NiCu7 (Fm-3m), isolated Ga solute atom / r2SCAN (remark: it replaces Cu; with a chemical potential of 0.0 eV for the replaced atom) / enthalpy of solution from the pure element -0.71 eV
LaAs2 (P21/c), Te on As's site, site 4e at 0.46 0.15 0.67, in the growth that favours it most / r²SCAN+rVV10 with HSE06 band edges / defect formation enthalpy with the Fermi energy at midgap 0.80 eV
Na2RhNpSe4 (P2/m) / r2SCAN / calculated smallest valence-to-conduction band separation at the same k-point 0.29 eV
MgPd2In6 (C2/m) / r2SCAN / worst-axis ρ0λ 18.5 ×10⁻¹⁶ Ω m²
AgCuIn2Te2Se2 (C2) / HSE06 + spin-orbit coupling / intrinsic S(600 K) along the σ_max axis -319 uV/K / intrinsic S(900 K) along the σ_max axis -229 uV/K / intrinsic thermopower along the second most conductive direction at 600 K -456 uV/K / intrinsic thermopower along the second most conductive direction at 900 K -298 uV/K / intrinsic S at T = 600 K along the principal axis with the smallest σ -410 uV/K / intrinsic S at T = 900 K along the principal axis with the smallest σ -274 uV/K
ScRh5In4 (P4/mmm) / r2SCAN / NN Sc–Rh separation 2.76 angstrom / NN Rh–In separation 2.77 angstrom
CaFeB14 (Imma) / r2SCAN / calculated band-gap energy 0.5 eV
Li6Nb2O7 (P-1) / HSE06 + spin-orbit coupling / intrinsic conductivity per unit relaxation time (σ/τ) at T = 900 K 0.0045 ×10¹⁸ per Ω m s
ZrNbNiSi2 (C2/m) / r2SCAN / imaginary dielectric function ε2 (interband only) at 0.5 eV 46 / imaginary dielectric function ε2 (interband only) at 0.75 eV 37 / imaginary dielectric function ε2 (interband only) at 1 eV 31 / imaginary dielectric function ε2 (interband only) at 1.25 eV 27 / imaginary dielectric function ε2 (interband only) at 1.5 eV 23 / imaginary dielectric function ε2 (interband only) at 2 eV 19
ZnInGaO4 (IGZO) (R3m), indium-site silver / DD-RSH-CAM / ZPL (h⁺ capture at q = -1) 2.58 eV / Franck-Condon shift dFC for capture of a hole by a center of charge -1 0.89 eV / mean phonon energy ħω for hole capture at q = -1 43 meV / lower bound on the Huang–Rhys factor S for hole capture in charge state -1 20.5 / crossing-point barrier for nonradiative multiphonon hole capture by the center in charge state -1 0.80 eV / PL band maximum ħω_max for radiative capture of a VBM hole in charge state -1 1.69 eV
TiSeTe (P6_3mc) / rVV10 (remark: without LO-TO splitting) / highest Γ-point phonon frequency 285 cm-1
cubic hafnium vanadate (Pa-3) / r2SCAN / V/N 17 A^3/atom; vs measured: volume = 16.77 Å³/atom (diffraction)
Ni3CdZn2Al12 (I4/mcm) / r2SCAN / mass per unit volume 4.42 g/cc / E_compound − E_competing phases 68 meV/atom / E_coh 3.60 eV per atom / N(EF) 0.32 per eV per atom
CaZrSiGeO7 (P1) / TASK (remark: doubtful) / hole eff. mass (directional harmonic avg.) 3.337 m₀
Ti3IrSe6 (R-3) / r2SCAN (remark: metallic, and in good metals electrons carry most of the heat) / K/G 1.49 / longitudinal sound velocity 4.69 km/s / transverse acoustic velocity 2.79 km/s / vm 3.09 km/s / θD 341 K / κ_min 0.78 W/(m·K)
AgGaS2(101) (I-42d) with a Ca2SnO4(111) (Pbam) overlayer / r²SCAN+rVV10 / work of separation 1.22 J m-2 / d_min (film–substrate) 1.86 angstrom / interfacial dipole energy -1.91 eV
Co3PdN (Pm-3m) / r2SCAN / minimum optical phonon frequency ω_min at the Γ point (imaginary modes negative) 138.2 cm-1
amorphous Ge35Te29Se36 / r²SCAN with HSE06's shift (remark: a learned potential made the glass) / optical constant n at 1550 nm 3.331
Na2BeTiS4 (I-4) / r²SCAN shifted to the HSE06 gap / ordinary refractive index at 589 nm 2.35 / refractive index at 589 nm for light polarized along c 2.30
HfTi2 (P6/mmm) / r2SCAN / bulk modulus B0 105 GPa
Bi3AsTe6 (R3m) / LDA / V/N 31 A^3/atom
Na3LiZr2O6 (C2/m) / r2SCAN / ΔHf -2.8 eV per atom
VRhIr (Cmcm) / r2SCAN / worst-axis ρ0λ 12.5 ×10⁻¹⁶ Ω m²
Pt4AgTiCu4 (Pmmm), P = 20 GPa / optB88-vdW / electronic DOS in a window of about ±0.2 eV centered on the Fermi energy 0.484 states/eV per atom
RhPtZn4 (C2/m) / r2SCAN / avg. Bader charge (Rh) -0.62 e / avg. Bader charge (Pt) -0.99 e / avg. Bader charge (Zn) 0.40 e
BaSrAgAs (F-43m) / PBEsol / ΔHf -0.7 eV per atom
Cs6OS2 (P-3m1) / PBEsol / ΔHf -1.0 eV per atom
NaLuAs2O6 (R3) / GAM / calculated minimum direct band gap 1.496 eV
rutile tin(IV) oxide, tin-site antimony complexed with tin-site aluminum / r2SCAN / pairing energy (Al_Sn× + Sb_Sn• → (Al_Sn–Sb_Sn)•, energy cost of separating the pair) 0.10 eV / pairing energy (Al_Sn′ + Sb_Sn• → (Al_Sn–Sb_Sn)×, energy cost of separating the pair) 0.42 eV
Mg5Ni (C2/m) / r2SCAN / avg. Bader charge (Mg) 0.95 e
YAgSe2 (P2_12_12_1), mobile electrons / HSE06 + spin-orbit coupling / S at carrier concentration 1e+18 cm⁻³ and T = 300 K -549 uV/K / S at carrier concentration 1e+19 cm⁻³ and T = 300 K -353 uV/K / S at carrier concentration 1e+20 cm⁻³ and T = 300 K -173 uV/K / S at carrier concentration 1e+21 cm⁻³ and T = 300 K -48 uV/K
Li2GeO3 (lithium metagermanate) (Cmc2_1) / PBE / ΔHf -2.0 eV per atom